Computed values

CB electrons in lanthanum lutetium oxide (Pnma, no. 62) was studied in r2SCAN + spin-orbit coupling, where its Seebeck coefficient at 300 K (doping 1e+18 per cm³) equals -639 μV/K, its Seebeck coefficient at 300 K (doping 1e+19 per cm³) equals -441 μV/K, its Seebeck coefficient at 300 K (doping 1e+20 per cm³) equals -249 μV/K and its Seebeck coefficient at 300 K (doping 1e+21 per cm³) equals -95 μV/K.
Within r2SCAN+U, MoWO₃ (R-3, no. 148) is found to have a shear modulus of 42 GPa and a Young's modulus of 116 GPa.
Sc₈CN₃S₃ (R-3m, no. 166) was studied in r2SCAN, where its electrons per atom (filled shells, S 3p) equals 4.8 and its band centre from the Fermi level (filled shells, S 3p) equals -5.04 eV.
a tungsten(110) coating on silica(0001) (quartz type) was studied in r2SCAN+rVV10 (remark: this method failed a lab check: a work of adhesion's change between two substrates), where its work of separation equals 0.32 J/m², its work of adhesion (at most twice the metal's surface energy) equals 0.32 J/m² and its contact angle equals 157 degrees.
Tl₂PdIr₂FeTi₂ (P-4m2, no. 115) was studied in WC (remark: doubtful: it includes the strain energy of another functional's geometry), where its energy of formation equals -0.19 eV/atom.
Within r2SCAN, a neutral vacant Ga site in GaMg₂ (P-62c, no. 190) (site 2b at 0 0 0.25, Ga-rich) is found to have a defect formation energy of 0.88 eV.
Within r2SCAN+rVV10, MnRbP₂Se₇ (P1, no. 1) is found to have a volume of 27.1 Å³/atom.
GeO2 (P2/m) was studied in HSE06, where its theoretical band gap equals 3.22 eV. Experiment gives GeO2 (rutile, P42/mnm) a band gap of 4.68 eV (10 K, optical absorption).
Ba2Ca4P2SbAs (I4mm) was studied in PET-OMAD-S+D3(BJ) (machine-learned potential), where its volume equals 34.7 Å³/atom.
Within r2SCAN, Zn₅Ni₆V (Cmmm, no. 65) is found to have a mean Bader charge (V) of 1.09 e, a mean Bader charge (Ni) of -0.35 e and a mean Bader charge (Zn) of 0.21 e.
Within r2SCANh, Reuss's bound, as under hydrostatic pressure, CsH2PO4 (P21/m) is found to have a bulk modulus of 22 GPa.
KTaB2O6 (Pmn21) was studied in r2SCAN, where its distance to the next valence band equals 0.00 eV.
Within r2SCAN+rVV10 shifted to the HSE06 gap, CeBaLiSe₃ (Cmcm, no. 63) is found to have a theoretical onset above band gap of 1.17 eV, an onset of direct absorption at 10 per μm of 4.88 eV, a direct absorption at 589 nm of 0.00 per μm and an efficiency of an ideal solar cell 0.5 μm thick by direct absorption of 2.5 %.
Within r2SCAN+rVV10, the hexagonal tungsten diboride (0001)/fcc copper(110) interface, coincidence cell 4 is found to have a work of separation of 4.11 J/m², a shortest distance across of 2.49 Å and a contact potential of 0.366 eV.
Within r2SCAN, BaRh2In2 (C2/m) is found to have a bulk modulus of 59 GPa.
dihafnium silicide (I4/mcm, no. 140) was studied in the RPA on formation and cohesion (on r2SCAN's orbitals), where its cohesive energy by the RPA equals 6.42 eV per atom and its formation energy by the RPA equals -0.705 eV per atom. When it is measured, the formation enthalpy is -188.3 kJ/mol.